{"formula": "LaFeAsN", "sg": "P4/nmm", "xc": "r2SCAN meta-GGA", "ρ [g cm⁻³]": 5.99, "cohesive energy per atom [eV per atom]": 4.81, "D(E_F) [per eV per atom]": 0.605}
{"formula": "ScGaO₃", "sg": "Cm", "xc": "rVV10", "remark": "doubtful", "hole eff. mass (directional harmonic avg.) [m₀]": 1.975}
{"formula": "Cs2MgBe2Se4", "sg": "P42/mcm", "xc": "r2SCAN+rVV10", "heat of formation [eV per atom]": -1.16}
{"formula": "CaSnS₂", "sg": "P4/nmm", "xc": "r2SCAN+rVV10", "heat of formation [eV per atom]": -1.44}
{"formula": "LaSbSe", "sg": "Pnma", "xc": "vdW-DF3-opt2", "magnetic moment [μB/atom]": 0.00}
{"formula": "TiNb₈C₈", "sg": "P3̄1m", "xc": "DFT (PBEsol)", "heat of formation [eV per atom]": -0.71}
{"formula": "Cs₂K₄S₃", "sg": "P6₃22", "xc": "r2SCAN meta-GGA", "ρ [g cm⁻³]": 3.00, "E_hull (compound itself excluded from the hull) [meV atom⁻¹]": 64, "cohesive energy per atom [eV per atom]": 2.72}
{"formula": "WNi₂Ir₄Ga", "sg": "P4/mmm", "xc": "r2SCAN meta-GGA", "elastic shear modulus [GPa]": 139, "elastic modulus (E) [GPa]": 360}
{"formula": "NaLi₂AlH₆", "sg": "R3", "xc": "r2SCAN meta-GGA", "average volume per atom [Å3/atom]": 9.3}
{"formula": "Sr₅Cr₄O₉", "sg": "Amm2", "xc": "r2SCAN+U", "magnetic moment [μB/atom]": 0.00}
{"formula": "Ca₃Mg₄Si₄", "sg": "Pm", "xc": "r2SCAN meta-GGA", "average volume per atom [Å3/atom]": 24.2}
{"formula": "W₂Ag", "sg": "P3̄m1", "xc": "DFT (PBEsol)", "lowest zone-center optical phonon frequency (negative if imaginary) [cm-1]": 68.21}
{"formula": "Ba2N", "sg": "R-3m", "case": "+1.2% biaxial strain in the (0001) plane", "xc": "DFT (PBEsol)", "DOS near E_F (about ±0.2 eV) [states/eV per atom]": 0.657, "avg. Fermi velocity v_F [10⁵ m/s]": 2.771, "Drude plasma energy ħω_p averaged over directions [eV]": 2.180, "free-carrier plasma energy in the ab plane [eV]": 2.557, "c-axis Drude plasma frequency [eV]": 1.085, "⟨ρλ⟩ (orientational average) [10⁻¹⁶ Ω m²]": 30.67}
{"formula": "Ta₃InC", "sg": "Pm3̄m", "xc": "DFT-LDA", "average volume per atom [Å3/atom]": 15.6}
{"formula": "CaB₂C₂", "sg": "I4/mcm", "xc": "PBEsol, Reuss's bound at 300 K", "B_R (300 K, PBEsol) [GPa]": 103.1}
{"formula": "Li₃Pd₂Ag", "sg": "P3̄m1", "xc": "r2SCAN meta-GGA", "magnetic moment [μB/atom]": 0.00}
{"formula": "CaHfGeO5", "sg": "C2/c", "xc": "DFT (PBE)", "ρ [g cm⁻³]": 5.61, "E_hull (compound itself excluded from the hull) [meV atom⁻¹]": -6, "cohesive energy per atom [eV per atom]": 6.21}
{"formula": "LiInGeTe₄", "sg": "I4̄", "xc": "r2SCAN+rVV10", "ρ [g cm⁻³]": 4.97, "cohesive energy per atom [eV per atom]": 3.04}
{"formula": "InBr", "sg": "Fm3̄m", "xc": "optB86b-vdW", "magnetic moment [μB/atom]": 0.00}
{"formula": "SrSnS₃", "sg": "Pnma", "xc": "HSE06+D3", "theoretical smallest direct band-gap energy E_g,dir [eV]": 1.94, "ρ [g cm⁻³]": 4.64, "E_hull (compound itself excluded from the hull) [meV atom⁻¹]": -32}
{"formula": "cubic SrF₂", "sg": "Fm3̄m", "case": "biaxially strained by -2.4% in the (001) plane", "xc": "PBE+D3(BJ)", "E(ε) − E(0) [meV atom⁻¹]": 8.288, "mean in-plane stress σ_∥ (positive = tensile) [GPa]": -3.346}
{"formula": "BeNi₂F₆", "sg": "P4₂/mnm", "xc": "r2SCAN meta-GGA", "elastic shear modulus [GPa]": 53, "elastic modulus (E) [GPa]": 140}
{"formula": "MnS", "sg": "P4/nmm", "xc": "r2SCAN meta-GGA", "magnetic moment [μB/atom]": 0.00}
{"formula": "BaSr₂Fe₂N₄", "sg": "Immm", "xc": "r2SCAN meta-GGA", "magnetic moment [μB/atom]": 0.00}
{"formula": "Bi₄CuCoO₈", "sg": "P4/n", "xc": "r2SCAN+U", "theoretical smallest direct band-gap energy E_g,dir [eV]": 1.45}
{"formula": "β-Si3N4", "sg": "P63/m", "case": "(0001) surface, 4.4 Å film", "xc": "PBE0@PBE", "theoretical energy band gap [eV]": 3.35, "experiment": "bulk Si3N4 (amorphous): band gap 5.0 eV (stoichiometric)"}
{"formula": "Pb₂HfSnO₆", "sg": "Pmm2", "xc": "HSE06 hybrid DFT", "theoretical energy band gap [eV]": 3.47}
{"formula": "rock-salt SrTe", "sg": "Fm3̄m", "case": "biaxially strained by +2.4% in the (110) plane", "xc": "SevenNet-0 (machine-learned potential)", "E(ε) − E(0) [meV atom⁻¹]": 6.133, "mean in-plane stress σ_∥ (positive = tensile) [GPa]": 1.040}
{"formula": "zinc-blende ZnS", "sg": "F-43m", "case": "+1% uniaxial strain along [110]", "xc": "HSE06@PBE", "theoretical energy band gap [eV]": 3.37, "experiment": "unstrained ZnS (sphalerite, F-43m): band gap 3.54 eV (298 K)"}
{"formula": "SrGaSn", "sg": "P6₃/mmc", "xc": "r2SCAN+rVV10", "average volume per atom [Å3/atom]": 27.9, "experiment": "volume 27.91 Å³/atom (diffraction)"}
{"formula": "cubic AlP", "case": "biaxially strained by +1.2% in the (001) plane", "xc": "GFN1-xTB (tight binding)", "average volume per atom [Å3/atom]": 21.8}
{"formula": "BaMgH₄", "sg": "Cmcm", "xc": "r2SCAN+rVV10", "ρ [g cm⁻³]": 3.45, "E_hull (compound itself excluded from the hull) [meV atom⁻¹]": 6, "cohesive energy per atom [eV per atom]": 2.76}